With r2SCAN, we obtain for GaZnCuBa (space group R3m) a lowest ω_opt(Γ) (< 0 if imaginary) of 60.59 cm⁻¹.
With r2SCAN, we obtain for AgZrGe2O7 (space group C2) an AFM ordering temperature (TN) of 14 K, a molecular-field ordering temperature of 23 K and a θCW of -29 K.
Calculations on AlAuTi (11-20) (space group P-6m2) (thickness t = 6.5 Å) with MS-B86bl yield a vacuum work function of 4.38 eV.
Calculations on C13H15O4P (space group P21) with r2SCAN+rVV10 yield a n(C 2p) per atom summed over filled states of 2.9, a barycentre of the filled part of the C 2p band referenced to the valence band edge Ev of -4.94 eV, a n(H 1s) per atom summed over filled states of 0.6, a barycentre of the filled part of the H 1s band referenced to the valence band edge Ev of -5.92 eV, a n(P 3p) per atom summed over filled states of 1.3 and a barycentre of the filled part of the P 3p band referenced to the valence band edge Ev of -6.79 eV.
With r2SCAN+rVV10, we obtain for InBiSe (space group Pnma) an energy separation between the two highest valence bands of 0.00 eV.
With LDA, we obtain for RuNbZr (space group I4mm) (lattice fixed to that of TaNbRu) a computed bandgap of 0.00 eV.
Calculations on USr2Na3Te6 (space group C2/m) with r2SCAN+rVV10 yield an energy above the convex hull of 16 meV/atom, a cohesion energy of 3.73 eV atom⁻¹, a D_calc of 5.15 g/cm^3 and a formation enthalpy with spin-orbit coupling of -1.376 eV atom⁻¹.
With r2SCAN with spin–orbit coupling, we obtain for conduction electrons in AlCuGeSe4 (space group I-4) a maximum S²σ/τ at room temperature of 9.6 ×10¹⁰ W/(m K² s), a maximum S²σ/τ at 600 K of 26 ×10¹⁰ W/(m K² s) and a maximum S²σ/τ at 900 K of 40 ×10¹⁰ W/(m K² s).
With r2SCAN+rVV10 with HSE06 band edges, we obtain for a N dopant on a Te site in antifluorite potassium telluride an emission linewidth at room temperature for hole capture by the -1 charge state of 0.34 eV.
With r2SCAN, we obtain for Ca3GeN3 (0001) (space group R-3) an E_surf of 1.01 J/m2.
With r2SCAN, we obtain for MnLaSe3 (space group Pnma) a density of states at the Fermi level of 0.31 per eV per atom.
Calculations on rutile cobalt difluoride with r2SCAN+U yield a hole effective mass mh* in the (001) plane of 9.2 mₑ and a c-axis hole mass mh,c of 7.7 mₑ.
Calculations on the Cd–vacancy complex (Cd_Ga–Vac_Ga) in wurtzite gallium(III) nitride (space group P63mc) with r2SCAN (remark: Cd_Ga–v_Ga can rearrange into a lower defect) yield a (2-/3-) triple acceptor level above the valence band of 1.67 eV.
With r2SCAN+rVV10 with HSE06 band edges, we obtain for a Si dopant on a N site in P2N6H10S (space group P21/c) (4e site (0.01, 0.56, 0.24), in equilibrium with the decomposition products of the host) a defect formation energy E^f for a mid-gap Fermi level of 4.55 eV.
With r2SCAN+U, we obtain for Ba3Mo2O2(PO4)4 (space group P-1) a CBM effective mass of 19.00 mₑ.
Calculations on CuGa7Al7BiAs16 (space group C2) with HSE06 yield a net magnetic moment μ of 0.00 Bohr magnetons per atom.
With r2SCAN+rVV10, we obtain for Ti5InTe8 (space group C2/m) a net magnetic moment μ of 0.30 Bohr magnetons per atom.
With PET-OMat-S (machine-learned potential), we obtain for ordered Ba0.5Sr0.5Sb2 (space group P-1) ((2,2) superlattice) a ΔEf of -0.69 eV atom⁻¹.
With r2SCAN, we obtain for a W3Ni gate on a-SiO2 (remark: a learned potential made the glass) a metal gate effective work function of 4.239 eV and a workfunction of the detached gate metal of 4.378 eV.
With r2SCAN+rVV10, we obtain for ScYLi2Te4 (space group P2/m) an energy above the convex hull of 16 meV/atom, a cohesion energy of 4.17 eV atom⁻¹, a D_calc of 5.04 g/cm^3 and a formation enthalpy with spin-orbit coupling of -1.439 eV atom⁻¹.
Calculations on CsH3FPO4 (space group Pbca) with r2SCAN yield a cell volume per atom of 13.8 Å^3/atom. As measured, CsH3FPO4 (Pbca) has a volume of 13.78 Å³/atom (diffraction).
With r2SCAN, we obtain for Mn7Se8 (space group C2/m) a ΔEf of -0.85 eV atom⁻¹.
Calculations on alpha-SnMnLi2S4 with r2SCAN yield a CBM effective mass of 1.40 mₑ.
Calculations on SnRhMnO6 (space group P42nm) with r2SCAN+U yield a n(Mn 3d) per atom summed over filled states of 4.8, a barycentre of the filled part of the Mn 3d band referenced to the valence band edge Ev of -4.91 eV, a n(Rh 4d) per atom summed over filled states of 6.9, a barycentre of the filled part of the Rh 4d band referenced to the valence band edge Ev of -3.52 eV, a n(Sn 5s) per atom summed over filled states of 0.6 and a barycentre of the filled part of the Sn 5s band referenced to the valence band edge Ev of -7.51 eV.
Calculations on Rb2SO2F4 (space group I4/mmm) with SevenNet-0 (machine-learned potential) yield a lowest ω_opt(Γ) (< 0 if imaginary) of 64.35 cm⁻¹.
With r2SCAN with spin–orbit coupling, we obtain for electrons in ThTi2O6 (space group C2/c) (remark: The electrons are so heavy that they may hop rather than move in bands, which the calculation assumes) a maximum S²σ/τ at room temperature of 12 ×10¹⁰ W/(m K² s), a maximum S²σ/τ at 600 K of 14 ×10¹⁰ W/(m K² s) and a maximum S²σ/τ at 900 K of 14 ×10¹⁰ W/(m K² s).
Calculations on PtLaH5 (space group C2/c) with r2SCAN yield a Fermi-level DOS including spin-orbit effects of 0.08 per eV per atom and an atomisation energy per atom including spin-orbit effects of 3.51 eV atom⁻¹.
With HSE06, we obtain for Ta2EuO6 (space group Pnma) (temperature: 300) (remark: without scattering by spins) a lattice thermal conductivity along the most conductive direction at room temperature from the Boltzmann transport equation with HSE06 of 8.24 W/mK, a HSE06-BTE average κ_lat at room temperature with no isotope scattering of 5.07 W/mK, a κ_lat (a axis, 300 K, HSE06 BTE) of 3.29 W/mK, a HSE06 phonon thermal conductivity in the b direction at room temperature from Boltzmann transport theory of 8.24 W/mK and a lattice thermal cond. κ_latt ∥ c (T = 300 K, HSE06, Boltzmann eq.) of 3.40 W/mK.
Calculations on TiZr2NaF11 (space group C2/m) with r2SCAN+U yield an average net Bader charge per Na atom of 0.92 e, an average net Bader charge per Zr atom of 2.89 e, an average net Bader charge per Ti atom of 1.75 e and an average net Bader charge per F atom of -0.77 e.
With HSE06, we obtain for BaCo2F6 (space group P-31m) a largest local magnetic moment (spin contribution) of 2.641 μ_B and a median photon energy of the optical transitions of 16.60 eV.
Calculations on CuMnBaAs2 (space group I-4m2) with r2SCAN yield a density of states at the Fermi level of 0.25 per eV per atom.
With r2SCAN+U, we obtain for NiMgO2 (space group R-3m) a cell volume per atom of 9.2 Å^3/atom.